Calculated properties

orthorhombic Ag2K2GeS4 (Fddd) by DFT-r2SCAN => C44 11.5 GPa, C55 17.4 GPa, C66 6.5 GPa
monoclinic BaRbSbSe4 (P2_1/m) by r2SCAN+rVV10 => energy above the convex hull 13 meV atom⁻¹, cohesive energy Ec 3.55 eV/atom, density 4.54 g/cm³, SOC-corrected formation energy -1.171 eV/atom
monoclinic ReCaN3 (C2/c) by DFT-r2SCAN => computed direct band gap 2.31 eV, computed band gap with SOC 2.19 eV
alpha-V2Mg2O7 (P2_1/c), ε_[010] = -3%, uniaxial by PET-OMAD-S (machine-learned potential) => ΔE vs. the undeformed cell 4.501 meV atom⁻¹, stress along the uniaxial loading direction (positive for tension) -4.124 GPa
rhombohedral Bi2MgSc (R3m) by r2SCAN+rVV10 => enthalpy of formation -0.44 eV/atom
monoclinic CoCaLiF6 (C2/c) by DFT-HSE06 => computed direct band gap 4.09 eV
monoclinic Ga2AgSr8 (Cm) by DFT-r2SCAN => Sr 4d contribution to N(EF) in states per eV per Sr atom 0.58, Ag 4d contribution to N(EF) in states per eV per Ag atom 0.016, Ga 4s contribution to N(EF) in states per eV per Ga atom 0.018, Ga 4p contribution to N(EF) in states per eV per Ga atom 0.84
monoclinic BiScO3(010) on a cubic BaZrO3(110) substrate by r2SCAN+rVV10 => work of separation per unit area 2.68 J m-2, shortest interfacial contact distance 2.01 angstrom
cubic IrVGe (F-43m) by DFT-r2SCAN => bulk modulus B0 205 GPa
rhombohedral Ti3La4O12 (R-3), -0.8% (0001) biaxial strain by GW (G0W0@HSE06) => computed lowest direct bandgap 5.100 eV [observed: unstrained Ti3La4O12 (R-3): band gap = 3.95 eV (powder, diffuse reflectance onset)]
monoclinic NiLi2SiO4 (Pc) by DFT-HSE06 => computed bandgap 4.52 eV
hexagonal Ho5Ge3C (P6_3/mcm) by DFT-r2SCAN => CIELAB lightness L* 72, CIE a* -5, color parameter b* -1, CIE 1976 a,b chroma 5
Zr5Si3 contact to In2AsP(001) by DFT-r2SCAN => interfacial energy -0.197 J m-2
monoclinic MgV2O10P2 (P2_1/c) by r2SCAN+U => C44 72.3 GPa, C55 52.8 GPa, C66 66.5 GPa, C15 -17.9 GPa, C25 -2.3 GPa, C35 -1.7 GPa
amorphous Hf–Zr–Si–Ti–O (25.3 at.% Hf, 3.7 at.% Zr, 2.3 at.% Si, 2 at.% Ti and 66.7 at.% O) by DFT-r2SCAN (remark: a learned potential made the glass) => static relative permittivity 18.574
monoclinic Ir2Bi5O12 (C2/m) by DFT-r2SCAN => enthalpy of formation -1.12 eV/atom
pectolite (NaCa2Si3O9H), silicon monovacancy (VSi), 2i site at (0.15, 0.55, 0.78), under the growth conditions most favorable for the defect by r2SCAN with HSE06 band edges => formation energy at the VBM for charge state +2 2.36 eV, formation energy at the VBM for charge state +1 3.62 eV, formation energy at the VBM for charge state 0 5.46 eV, formation energy at the VBM for charge state -1 7.96 eV, formation energy at the VBM for charge state -2 11.00 eV, formation energy at the VBM for charge state -3 15.36 eV
orthorhombic V3NbO8 (Cmmm), pH: 7 by a Pourbaix diagram (r2SCAN+U, with tabulated energies of ions and oxides) => ΔG_pbx (pH 7, 1.23 V) 0.29 eV/atom, atomic fraction lost to dissolution or gas evolution at pH 7 and 1.23 V (excluding O and H) 75 %
monoclinic BaAs2 (Pc), CB electrons by HSE06 + spin-orbit coupling => thermopower S with 1e+18 carriers/cm³ at 600 K -545 μV K⁻¹, thermopower S with 1e+19 carriers/cm³ at 600 K -351 μV K⁻¹, thermopower S with 1e+20 carriers/cm³ at 600 K -171 μV K⁻¹, thermopower S with 1e+21 carriers/cm³ at 600 K -86 μV K⁻¹
orthorhombic HfInCuS4 (Imma) by DFT-r2SCAN => energy above the convex hull 26 meV atom⁻¹, cohesive energy Ec 4.61 eV/atom, density 5.59 g/cm³, SOC-corrected formation energy -1.111 eV/atom
ErPtGe (Pnma) by DFT-r2SCAN => plasma energy 4.10 eV, RMS Fermi velocity 5.68 ×10⁵ m/s, λ × ρ0 17.7 ×10⁻¹⁶ Ω m², lowest Drude plasma frequency 3.51 eV, maximum plasma frequency 4.98 eV, ρ × λ (best axis) 11.8 ×10⁻¹⁶ Ω m²
trigonal Cs3ScAs2O8 (P-3m1) by DFT-r2SCAN => ΔE(VB1–VB2) 0.00 eV
KF·2H2O (Pmc21), H vacancy, site 2b at 0.5 0.27 0.71, in the growth that favours it most by r2SCAN+rVV10 with HSE06 band edges => formation energy at the VBM for charge state 0 2.12 eV, formation energy at the VBM for charge state -1 5.51 eV
trigonal Mn2AgCl6 (P-31m) by r2SCAN+U => net magnetization 1.00 μ_B/atom